Calculations on MgGeP2 in P-4m2, no. 115 with hybrid DFT (HSE06) yield a calculated minimum direct band gap of 1.05 eV and a density of 3.01 g/cc. As measured, MgGeP2 (sphalerite, F-43m) has a band gap of 2.0 eV and a density of 2.92 g/cm³ (298 K, X-ray). Calculations on KAu(IO3)4 in C2, no. 5 with hybrid DFT (HSE06) yield a calculated minimum direct band gap of 3.78 eV. Calculations on Cs2NiBr6 in Fm-3m, no. 225 with hybrid DFT (HSE06) yield a calculated minimum direct band gap of 1.22 eV. Calculations on BiSbOS2 in P4/nmm, no. 129 with hybrid DFT (HSE06) yield a calculated minimum direct band gap of 0.48 eV. Calculations on W2O2Se5 in C2/c, no. 15 with hybrid DFT (HSE06) yield a calculated minimum direct band gap of 1.91 eV. With hybrid DFT (HSE06), we obtain for CsOH in P3m1, no. 156 a calculated minimum direct band gap of 5.14 eV. With hybrid DFT (HSE06), we obtain for Be2PdS3 in P42/mmc, no. 131 a calculated minimum direct band gap of 2.57 eV, a density of 3.88 g/cc and a decomposition energy (negative if stable) of 9 meV per atom. Calculations on Li2ThTeO6 in P42/m, no. 84 with hybrid DFT (HSE06) yield a calculated minimum direct band gap of 5.17 eV. With r2SCAN+rVV10, we obtain for Cu2MnSiSe4 in Pmn21 a calculated minimum direct band gap of 1.29 eV. Calculations on RaZn2As2 in I4/mmm, no. 139 with hybrid DFT (HSE06) yield a calculated minimum direct band gap of 0.95 eV. With hybrid DFT (HSE06), we obtain for Ca2CoO4 in Pnma, no. 62 a calculated minimum direct band gap of 3.34 eV and a density of 3.32 g/cc. With hybrid DFT (HSE06), we obtain for GeSi5P4 in C2/m, no. 12 a calculated minimum direct band gap of 1.54 eV. With hybrid DFT (HSE06), we obtain for WSeS in P-3m1 a calculated minimum direct band gap of 2.11 eV. Experiment gives WSeS (alloy, P63/mmc) an optical gap of 1.77 eV (1 layer, micro-photoluminescence peak). Calculations on LiMgSb in P63mc, no. 186 with r2SCAN+rVV10 yield a calculated minimum direct band gap of 2.02 eV. Calculations on Li4TaAs3 in Ibca, no. 73 with hybrid DFT (HSE06) yield a calculated minimum direct band gap of 1.48 eV and a calculated E_gap with SO coupling of 1.46 eV. Calculations on Rb2Pb2Se3 in I213, no. 199 with r2SCAN+rVV10 yield a calculated minimum direct band gap of 1.74 eV. With DFT (r2SCAN), we obtain for In3AsTe2Br2 in P3m1 a calculated minimum direct band gap of 1.24 eV. With hybrid DFT (HSE06), we obtain for LiAc2TaO6 in P21/c a calculated minimum direct band gap of 5.77 eV. Calculations on SrLuInTe3 in C2/m, no. 12 with hybrid DFT (HSE06) yield a calculated minimum direct band gap of 1.19 eV, a density of 6.13 g/cc and a decomposition energy (negative if stable) of 58 meV per atom. Calculations on CsRbO in F-43m with hybrid DFT (HSE06) yield a calculated minimum direct band gap of 3.44 eV. With hybrid DFT (HSE06), we obtain for Zn2NI in Pnma a calculated minimum direct band gap of 3.06 eV. Calculations on KInF3 in P-1, no. 2 with hybrid DFT (HSE06) yield a calculated minimum direct band gap of 4.73 eV. Calculations on Cs2BeSn4 in F-43m, no. 216 with hybrid DFT (HSE06) yield a calculated minimum direct band gap of 1.12 eV. Calculations on YP5 in P21/m, no. 11 with hybrid DFT (HSE06) yield a calculated minimum direct band gap of 1.34 eV.